AgInSn in F-43m, (110) surface, 11.7 Å film | HSE | work function 4.19 eV
hexagonal HfNi3 in P63/mmc | r²SCAN | formation energy -0.49 eV per atom
rhombohedral Pd2Sn4Sb in R-3m | r²SCAN | permittivity at 633 nm (ε1) -18 | permittivity at 633 nm (ε2) 21
hexagonal V2MoSe6 in P-6m2, uniaxially strained by +1% along [11-20] | rev-vdW-DF2 | net magnetic moment 0.19 μB per atom
cubic MoNbV4 in F-43m | PET-OMat-S (machine-learned potential) | shear modulus (Hill average) 68.61 GPa | Young's modulus (Hill average) 184.2 GPa | elastic constant C11 281.9 GPa | elastic constant C12 150.7 GPa | elastic constant C44 70.69 GPa | Poisson's ratio (Hill average) 0.342
tetragonal CaIn5Al in P4/mmm | r²SCAN | colour CIELAB (L*) 88 | colour CIELAB (a*) 3 | colour CIELAB (b*) 2 | colour CIELAB (C*) 4
triclinic ZnTlAlSeS2Te in P1 | r2SCAN+rVV10 (remark: doubtful) | mean electron effective mass 0.20 electron masses
trigonal Rb2YScS4 in P-3m1 | r²SCAN | calculated smallest direct gap 2.895 eV
zircon ScVO4, conduction electrons | PBEsol on HSE06 bands | drift mobility at 300 K (a) 28 cm²/(V s) | drift mobility at 300 K (c) 34 cm²/(V s)
U3Si in Pm-3m | r²SCAN | permittivity at 633 nm (ε1) -13 | permittivity at 633 nm (ε2) 33
trigonal Sc2Zn2O5 in P-3m1 | evGW0@r2SCAN | calculated band gap 4.54 eV
Pb3O4 in Pbam, -0.75% biaxial strain in the (100) plane | LDA | calculated smallest direct gap 1.140 eV
KLaBr4 in P4/mmm | HSE | formation energy -2.15 eV per atom
hexagonal Tm2NiAs2 in P63/mmc | r²SCAN | nearest neighbours (Ni–As) 2.33 Å | nearest neighbours (Tm–As) 2.85 Å
rhombohedral MgAl2O4 in R3m | r2SCAN shifted to the HSE06 gap | refractive index at long wavelengths 1.67 | electronic permittivity 2.80 | refractive index at 589 nm 1.69 | birefringence at long wavelengths 0.000 | birefringence at 589 nm 0.000 | Abbe number 77 [experiment: MgAl2O4 (Fd-3m): refractive index = 1.714 (at 589 nm), electronic permittivity = 3 (square of refractive index)]
orthorhombic LaNiIrAl5 in Imm2 | r²SCAN | bulk modulus 102 GPa
Na2UTaO6 in P4mm | r2SCAN+U | mean electron effective mass 3.10 electron masses
ZrMoO4 in Cmmm, (310) surface | r²SCAN | surface energy 1.22 J/m²
VIr3/AlN(10-10) metal-semiconductor junction | r2SCAN with HSE06 band edges (remark: this method failed its lab check) | electron barrier 3.16 eV | hole barrier 2.45 eV
TaN(100) [Fm-3m] on a CaZrO3(100) [Pnma] substrate | r2SCAN+rVV10 with HSE06 band edges (remark: this method failed a lab check: a barrier's change between two metals on one substrate) | electron barrier 1.01 eV | hole barrier 4.62 eV
orthorhombic AgSb in Cmcm | MACE-MPA-0 (machine-learned potential) | volume 23.5 Å³ per atom
tetragonal SrTa2O6 in P4/mmm, conduction electrons | r2SCAN + spin-orbit coupling | Seebeck coefficient at 300 K (doping 1e+18 per cm³) -469 μV/K | Seebeck coefficient at 300 K (doping 1e+19 per cm³) -275 μV/K | Seebeck coefficient at 300 K (doping 1e+20 per cm³) -108 μV/K | Seebeck coefficient at 300 K (doping 1e+21 per cm³) -23 μV/K
monoclinic K3LiNp2O6 in C2/m | r²SCAN | nearest neighbours (Np–O) 2.26 Å | nearest neighbours (Li–O) 2.41 Å | nearest neighbours (K–O) 2.68 Å
orthorhombic Pd2Pt3In in Fddd | r²SCAN | shear modulus 60.6 GPa | Young's modulus 166 GPa | Poisson ratio 0.37 | density 16 g/cm³ | hydrostatic bulk modulus 208 GPa | universal anisotropy index 0.63